Simulation summary

MgNi4P2 (P42/mnm); r2SCAN meta-GGA; average Bader charge of Mg: 1.68 e; average Bader charge of Ni: -0.04 e; average Bader charge of P: -0.77 e
BaPd2InSn (P4/nmm); r2SCAN meta-GGA; closest Pd–Sn contact distance: 2.70 angstrom; closest Pd–In contact distance: 2.78 angstrom; closest Ba–Pd contact distance: 3.55 angstrom
SrLaCu3 (Cmcm); r2SCAN meta-GGA; unscreened free-electron (Drude) plasma energy: 3.71 eV; minimum unscreened plasma energy over polarizations: 3.38 eV; lowest volume plasmon energy Ep: 10.86 eV; −Re(ε)/Im(ε) at a wavelength of 633 nm: 1.1; fraction of incident sunlight absorbed by an opaque specimen: 35 %; luminous transmittance T_lum for a 10 nm thin film: 46 %
Co2AlSi2 (10-10) (P-3m1), 6.7 Å thin film; DFT (PBEsol); average DOS within approximately ±0.2 eV of the Fermi level: 0.505 states/eV per atom
UHfC2 (R-3m); r2SCAN meta-GGA; volume: 14 Å³ per atom
In2O3 (R-3), +0.75% shear strain between [11-20] and [1-100]; DFT (PBEsol) (remark: doubtful); static dielectric constant ε0: 12
CuFeSb (P4/nmm); r2SCAN meta-GGA; magnetic moment: 0.9 Bohr magnetons per atom [experiment: saturation moment per atom = 0.5667 μB (polycrystal, 2 K, SQUID magnetometry)]
Mn2AlSi (I4/mmm); SOGGA; average DOS within approximately ±0.2 eV of the Fermi level: 0.543 states/eV per atom; average electron speed at the Fermi level: 4.818 10⁵ m/s; spin polarization around the Fermi energy: -38.79 %; largest local magnetic moment (spin contribution): 2.141 μ_B
YbAuAl (Pnma); r2SCAN meta-GGA; number of electrons in occupied 3p states per Al atom: 2.3; centroid of the occupied Al 3p PDOS (EF = 0): -2.89 eV
SmRh2B2C (100) (I4/mmm), 3.8 Å thin film; PET-OMat-S (machine-learned potential); E_surf: 1.6 J/m²
AgZn3InS5 (C2221); r2SCAN meta-GGA; magnetic moment: 0.0 Bohr magnetons per atom
melilite-type SrGdAl3O7 (Cmm2); r2SCAN meta-GGA; ΔE to next VB (same spin): 0.05 eV
CuBeSCl (R3m); HSE06 hybrid DFT; calculated band gap Eg: 4.2 eV
C4H10N12O2 (Cc); r2SCAN meta-GGA; r2SCAN band gap without spin-orbit coupling: 3.00 eV
LiTlPaCl6 (P-31c); r²SCAN+rVV10; EFG Vzz (Li): -0.015 ×10²¹ V/m²; EFG asymmetry parameter η at the Li site: 0.00; magnitude of CQ(Li): 0.015 MHz; highest-frequency Li NQR line: 0.007 MHz; EFG Vzz (Tl): -2.41 ×10²¹ V/m²; EFG asymmetry parameter η at the Tl site: 0.00
amorphous Al2O3, B-for-Al substitution; HSE06 hybrid DFT (remark: this method failed its lab check; a learned potential made the glass; the carrier often lies away from the defect); standard deviation over sites of the +1/0 transition level above the valence band edge: 0.34 eV
Ni2CuZn5 (I4/mmm); r2SCAN meta-GGA; single-crystal elastic constant C11: 216 GPa; single-crystal elastic constant C12: 76.8 GPa; single-crystal elastic constant C13: 133 GPa; single-crystal elastic constant C33: 162 GPa; single-crystal elastic constant C44: 90.6 GPa; single-crystal elastic constant C66: 37.6 GPa
Fr2NaAs (P63/mmc); r²SCAN+rVV10; average Bader charge of Fr: 0.57 e; average Bader charge of Na: 0.76 e; average Bader charge of As: -1.90 e
NaGaTeS (I212121); r²SCAN+rVV10 shifted to the HSE06 gap; refractive index at 589 nm for light polarized along a: 2.54; index of refraction for b-polarized light (589 nm): 2.54; index of refraction for c-polarized light (589 nm): 2.49
NpH2Br8 (C2/m); r²SCAN+rVV10; magnitude of the Np spin magnetic moment with spin-orbit coupling: 1.48 μ_B
ordered In0.5Al0.5Sb (101) (I-42d), half a plane of Sb termination above In; r²SCAN+rVV10; bulk CBM minus lowest unoccupied surface-state energy: 0.22 eV; direction-averaged surface stress (tensile positive): 1.4 N/m
Gd3BiMo6O24 (P1); r2SCAN meta-GGA; volume: 14 Å³ per atom
TaNi3Pt4 (101) (I4/mmm), half a plane of Ni termination above Pt, Ni, Pt and Ta; r2SCAN meta-GGA; change in distance of the outermost Ni atoms from the slab midplane on relaxation: -0.24 angstrom
CePa2O7 (R-3m); r2SCAN meta-GGA; EFG Vzz (Ce): -5.60 ×10²¹ V/m²; EFG asymmetry parameter η at the Ce site: 0.00; EFG Vzz (Pa): 0.58 ×10²¹ V/m²; EFG asymmetry parameter η at the Pa site: 0.00
BaTm2O4 (Cmcm); r²SCAN for the defects, against the other code's G0W0 band edges; p-type Fermi-level pinning energy relative to the G₀W₀ valence band maximum: 1.14 eV; n-type doping limit below the G0W0 CBM: -0.19 eV
PtSe (101) (P42/mmc); r2SCAN meta-GGA; E_surf: 0.7 J/m²
Pr3ReO7 (Cmcm); r2SCAN meta-GGA; shear modulus of elasticity: 69.4 GPa; elastic modulus: 179 GPa; Poisson coefficient: 0.29; theoretical density: 7.57 g/cm³; bulk modulus of elasticity: 134 GPa; universal anisotropy index A^U: 0.32
Y2HfAg (P4/mmm); r2SCAN meta-GGA; wavelength of the dip in reflectivity: 410 nm; reflectance R(λ_dip): 45 %
Ba2MnIrO6 (Fm-3m), for T = 300 K; r²SCAN+U; median mean free path of heat carriers: 12 nm; median speed of heat-carrying phonons: 2.7 km/s; median τph (heat carriers): 5.0 ps
Ba3Pd2Bi3 (Cmcm); r²SCAN+rVV10; interband imaginary permittivity ε″ at 0.5 eV: 20; interband imaginary permittivity ε″ at 0.75 eV: 14; interband imaginary permittivity ε″ at 1 eV: 13; interband imaginary permittivity ε″ at 1.25 eV: 15; interband imaginary permittivity ε″ at 1.5 eV: 12; interband imaginary permittivity ε″ at 2 eV: 8.6
C6H5O3N (P21/m); r²SCAN+rVV10; number of electrons in occupied 2p states per N atom: 2.6; mean energy of the filled nitrogen 2p states measured from the valence band edge: -7.14 eV
Ba2PtS3 (Immm); r²SCAN+rVV10; EFG Vzz (Ba): -4.39 ×10²¹ V/m²; EFG asymmetry parameter η at the Ba site: 0.96; magnitude of CQ(Ba): 25.0 MHz; highest-frequency Ba NQR line: 14.3 MHz